Formula & Space group & Case & Method & Remark & Result & experiment \\
\hline
Ga$_2$ZnV & P4/mmm & treated as non-magnetic & r2SCAN+rVV10 & - & E$_f$ -0.1 eV per atom & - \\
rock-salt strontium oxide & Fm$\bar{3}$m & -0.8% (001) biaxial strain & r2SCAN+D3(BJ)-ATM & - & lowest zone-center optical phonon frequency (negative if imaginary) 205.8 cm-1; mean electronic dielectric constant ε$_∞$ 3.527; isotropically averaged refractive index n(λ → ∞) 1.878; double refraction (n$_e$ − n$_o$) -0.002 & unstrained SrO (Fm-3m): electronic permittivity 3.5, refractive index 1.87 (at 589.3 nm, 293 K) \\
BaHf(PO4)2 & C2/m & holes & HSE06 + spin-orbit coupling & - & Seebeck coefficient (1e+18 cm⁻³ doping, 300 K) 724 uV/K; Seebeck coefficient (1e+19 cm⁻³ doping, 300 K) 526 uV/K; Seebeck coefficient (1e+20 cm⁻³ doping, 300 K) 328 uV/K; Seebeck coefficient (1e+21 cm⁻³ doping, 300 K) 134 uV/K & - \\
Sc$_5$Se$_5$S$_2$ & C2/m & - & r2SCAN meta-GGA & - & minimum scandium–sulfur bond distance d$_{min}$ 2.57 Å; minimum scandium–selenium bond distance d$_{min}$ 2.64 Å & - \\
Ni$_2$Mo$_3$Nb$_3$ & P4mm & - & HSE06 hybrid DFT & - & computed bandgap energy 0.0 eV & - \\
Ta4Ir5Sb5 & I-4 & - & HSE06 + spin-orbit coupling & - & undoped Seebeck coefficient α at 900 K (scattering rate ∝ DOS) -673 uV/K & - \\
Fe$_4$SiGe$_3$ & Im$\bar{3}$m & - & r2SCAN meta-GGA & - & atomic volume 11 Å³ per atom & - \\
Rh$_5$TaTi$_4$ & P4/mmm & - & r2SCAN meta-GGA & - & average QTAIM atomic volume of Ti 9.5 Å^3; average QTAIM atomic volume of Ta 14.7 Å^3; average QTAIM atomic volume of Rh 19.3 Å^3 & - \\
TiN (100) on top of InGaSb$_2$ (001) [zincblende (100)] & - & - & r2SCAN+rVV10 with HSE06 band edges & this method failed a lab check: a barrier's change between two metals on one substrate & Schottky barrier Φ$_n$ -0.04 eV; Schottky barrier Φ$_p$ 0.15 eV & - \\
IrV & Cmmm & - & r2SCAN meta-GGA & - & Fermi-level DOS projected onto V 3d orbitals (per eV per V atom) 0.50; Fermi-level DOS projected onto Ir 5d orbitals (per eV per Ir atom) 0.14 & - \\
BiMgBaF & P4/nmm & -1% (001) biaxial strain & DFT (PBEsol) & doubtful & static k value 17 & - \\
AgIn3P2Te2 & P-4m2 & - & r2SCAN meta-GGA & - & net magnetic moment μ 0.0 μB/atom & - \\
Na3Ag3ZnCl8 & R-3m & - & HSE06 hybrid DFT & - & computed bandgap energy 4.2 eV & - \\
Sr2CaAl & P4/mmm & - & r2SCAN meta-GGA & - & CIE 1976 lightness 82; a* value 0.00; CIELAB b* 19; chroma C* 19 & - \\
BiSn$_2$Ti$_8$ & C2/m & - & r2SCAN meta-GGA & - & maximum spin moment within an atomic sphere 1.03 μ_B & - \\
AuNbZrHf & P4mm & - & r2SCAN meta-GGA & - & hyperbolic bandwidth 0.00 eV; average interband dielectric loss factor ε″ over the 800–2500 nm band 40 & - \\
cryolite (sodium hexafluoroaluminate) & - & - & r2SCAN meta-GGA & - & square root of the a-axis mean-square displacement of F at 298 K 0.120 Å; square root of the b-axis mean-square displacement of F at 298 K 0.116 Å; rms displacement of F along c at 298 K 0.122 Å & - \\
Au$_2$AgMg$_2$ & P4/mbm & - & r2SCAN meta-GGA & - & unscreened free-electron (Drude) plasma energy 6.97 eV; lowest of the three principal unscreened plasma energies 6.81 eV; position of the lowest plasmon resonance 7.71 eV; plasmonic FOM (−Re ε/Im ε) at 633 nm 2.1; α$_s$ (opaque sample) 16 %; visible transmittance T$_{vis}$ at a film thickness of 10 nm 31 % & - \\
Ge$_4$SeS$_3$ & P$\bar{1}$ & antisite S on the Ge sublattice (S$_\text{Ge}$), most favourable growth environment for this defect, position 2i, (x, y, z) = (0.24, 0.86, 0.37) & r2SCAN+rVV10 with HSE06 band edges & - & defect formation energy at the valence band maximum (q = +2) 2.38 eV; defect formation energy at the valence band maximum (q = +1) 2.38 eV; defect formation energy at the valence band maximum (q = 0) 2.13 eV; defect formation energy at the valence band maximum (q = -1) 3.03 eV; defect formation energy at the valence band maximum (q = -2) 3.42 eV & - \\
Y2NiIn8 & P4/mmm & - & r2SCAN meta-GGA & - & absorptive part of the interband relative permittivity at 3 eV 14; absorptive part of the interband relative permittivity at 5 eV 7.2 & - \\
TcP$_3$ & Pnma & - & r2SCAN + spin-orbit coupling & The undoped crystal's own electrons and holes change the coefficient by 10 μV/K or more up to 10¹⁹ per cm³ at 600 K and up to 10²⁰ at 900 K, and the second set's often at heavier doping and lower temperature too. Those values, of which some even have their sign reversed, hang on the gap, and on giving electrons and holes the same relaxation time. r2SCAN usually makes a gap too narrow. HSE06 gives these bands a gap of 0.90 eV & intrinsic σ/τ along c at 300 K 0.00030 ×10¹⁸ per Ω m s; intrinsic σ/τ along c at 600 K 0.093 ×10¹⁸ per Ω m s; intrinsic σ/τ along c at 900 K 0.80 ×10¹⁸ per Ω m s & - \\
zinc-blende GeSi & F-43m & - & HSE06+D3 & - & E$_f$ 0.0 eV per atom & - \\
AgLaBaO$_4$ & I4mm & - & MACE-MPA-0 (machine-learned potential) & without LO-TO splitting & top zone-centre optical mode 590 cm-1 & - \\
BiInCuCo & Pmc2$_1$ & - & DFT (PBEsol) & - & lowest zone-center optical phonon frequency (negative if imaginary) 61.75 cm-1 & - \\
K$_6$O$_9$S$_2$ & Fm$\bar{3}$m & - & r2SCAN meta-GGA & - & 3p orbital population per K atom (occupied states) 6.0; barycentre of the filled part of the K 3p band referenced to the valence band edge E$_v$ -13.38 eV; 3p orbital population per S atom (occupied states) 1.2; barycentre of the filled part of the S 3p band referenced to the valence band edge E$_v$ -8.02 eV; 2p orbital population per O atom (occupied states) 5.0; barycentre of the filled part of the O 2p band referenced to the valence band edge E$_v$ -4.28 eV & - \\
NpInTlCl$_6$ & P4$_2$nm & - & r2SCAN+U & - & μ_Np 2.89 μ_B & - \\
PdCaGe$_2$ & Immm & - & r2SCAN meta-GGA & - & absorptive part of the interband relative permittivity at 0.5 eV 46; absorptive part of the interband relative permittivity at 0.75 eV 30; absorptive part of the interband relative permittivity at 1 eV 39; absorptive part of the interband relative permittivity at 1.25 eV 32; absorptive part of the interband relative permittivity at 1.5 eV 23; absorptive part of the interband relative permittivity at 2 eV 17 & - \\
CsKH$_6$TeO$_{10}$S & P2$_1$/c & - & r2SCAN meta-GGA & - & compression modulus 29 GPa & - \\
AlRhLi$_2$ & F$\bar{4}$3m & - & WC & - & DOS near E$_F$ (about ±0.4 eV) 0.306 states/eV per atom & - \\
Ca5FeSi6O18 & P-1 & - & r2SCAN+U & - & CBM effective mass 1.70 m0 & - \\
bismuth chloride & Pnma & - & r2SCAN meta-GGA & - & r2SCAN band gap before spin-orbit correction 3.68 eV & - \\
Mo$_3$Zn$_2$O$_8$ & P6$_3$mc & Zn 2p3/2 core level & HSE06 hybrid DFT & - & binding energy below the valence band edge 1017.16 eV & - \\